Simulation summary

[DFT (r2SCAN)] GeMn₆Si (space group P4/mmm): volume = 13.2 Å³/atom
[DFT (r2SCAN)] zinc aluminum selenide (space group C2/m): volume = 20.5 Å³/atom [observed: ZnAl2Se4 (I-4): volume = 23.58 Å³/atom (diffraction)]